Calculated properties

MgLa₂Te₄ (R3̄m) / DD-r²SCANH / computed E_gap 2.14 eV
NaBaLaBr₆ (P3) / MACE-MPA-0 (machine-learned potential) / lowest Γ-point phonon frequency excluding acoustic modes (imaginary reported as negative) 51.69 cm⁻¹
CsSeCN (Pnma) / r²SCAN+rVV10 / modulus of rigidity 6.7 GPa / elastic modulus 17.6 GPa / Poisson ratio 0.32 / density ρ 3.66 g/cm3 / K 16.0 GPa / A_U 1.1
Ba₂InSnTe₅ (Cmc2₁) / r²SCAN+rVV10 / plasma energy 1.64 eV / square root of the mean-square Fermi velocity 3.51 ×10⁵ m/s / ρ_0λ product 71.1 ×10⁻¹⁶ Ω m² / lowest Drude plasma frequency 0.44 eV / max. plasma freq. 2.17 eV / product of bulk resistivity and mean free path (ρ_0λ) along the optimal axis 41.1 ×10⁻¹⁶ Ω m²
Cs2MoOCl5 (I4mm) / r2SCAN meta-GGA / lowest Γ-point phonon frequency excluding acoustic modes (imaginary reported as negative) 25.92 cm⁻¹
CaLiSb2 (I4/mmm) / PET-OMAD-S (machine-learned potential) (remark: doubtful: it relaxed to a cell whose proportions differ from the given one's by over 8%) / atomic volume 25.4 Å³ per atom
BiCuS₂(001)/neodymium oxytelluride (103) stack / r²SCAN+rVV10 with HSE06 band edges (remark: 4f levels left out) / valence band step from Nd₂O₂Te to BiCuS₂ -0.84 eV / conduction band step from Nd₂O₂Te to BiCuS₂ -1.81 eV
AlAs₇ (P2₁3) / r²SCAN+rVV10 / atomic volume 25.2 Å³ per atom
Lu₂Ni₂In (Cmmm) / r2SCAN meta-GGA / reflectance at 450 nm 50 % / reflectance at 550 nm 53 % / reflectance at 633 nm 58 % / reflectance at 650 nm 59 %
Nb₂VCN₂ (Amm2) / r2SCAN meta-GGA / N(E) within ~0.4 eV of E_F 0.469 states/eV per atom
Sr₂Fe₂Ge₂N (C2/m) / r2SCAN meta-GGA / B_0 56 GPa
LaNi5P3 (Cmcm) / r2SCAN meta-GGA / interband ε_2 at 0.5 eV 65 / interband ε_2 at 0.75 eV 41 / interband ε_2 at 1 eV 33 / interband ε_2 at 1.25 eV 25 / interband ε_2 at 1.5 eV 20 / interband ε_2 at 2 eV 17
amorphous GaLaO3 on monolayer WSe2 / r²SCAN with hybrid band edges (remark: a learned potential made the glass; this method failed its lab check) / conduction band step from WSe₂ to GaLaO₃ 1.962 eV / valence band step from GaLaO₃ to WSe₂ 1.552 eV
NiAu (R3̄m), in the PtAu lattice / PBEsol+DMFT / largest local d moment surviving at long times in the paramagnet 0.703 Bohr magnetons / instantaneous d-shell moment (maximum over sites) 1.036 Bohr magnetons / m*/m_band 5.955
MnIrBr6 (P-31m) / r²SCAN+U+rVV10 / first-neighbor distance r(Ir–Br) 2.49 Å / first-neighbor distance r(Mn–Br) 2.62 Å
LiBiGeS4 (P4/nnc) / HSE06 hybrid DFT / computed E_gap 2.15 eV
zinc-blende GaP, Mg–N defect pair (Mg_Ga–N_P) / HSE06 hybrid DFT / M_tot (q = -1) 0 Bohr magnetons
Cs₂AgInCl₆ double perovskite / r²SCAN+rVV10 / atomic volume 28.3 Å³ per atom [measured: volume 28.68 Å³/atom (213 K, diffraction)]
Mg₄Ru (I4/m) / r2SCAN meta-GGA / Ru 4d projected DOS at the Fermi level (states/eV per Ru atom) 0.80
H₃PO₄ (P2₁/c) / HSE06 hybrid DFT / computed E_gap 8.00 eV
Ba₄Fe₆O₁₃ (I4̄3m) / r²SCAN+U / maximum local moment m_max 3.69 Bohr magnetons / magnetic polarization J 0.00 T / ferromagnetic stabilization energy relative to the lowest competing magnetic order -314 meV per magnetic atom
BaSc₂Sb₂O (P4/mmm) / r²SCAN+rVV10 / interband ε_2 at 3 eV 11 / interband ε_2 at 5 eV 8.7
Sr₄AgZn₃ (Pmm2), (010) surface plane, terminated by Sr₂Zn₂ over Sr₂AgZn and, on the other side, terminated by Sr₂AgZn over Sr₂Zn₂ / r2SCAN meta-GGA / average surface formation energy 0.59 J m-2 / tensile surface stress averaged over both faces and all in-plane directions 0.4 N/m
Rb₂Te₅ (C2/m), conduction electrons / HSE06 + spin-orbit coupling / Seebeck coefficient α for a doping density of 1e+18/cm³ at 900 K -447 μV/K / Seebeck coefficient α for a doping density of 1e+19/cm³ at 900 K -470 μV/K / Seebeck coefficient α for a doping density of 1e+20/cm³ at 900 K -279 μV/K / Seebeck coefficient α for a doping density of 1e+21/cm³ at 900 K -93 μV/K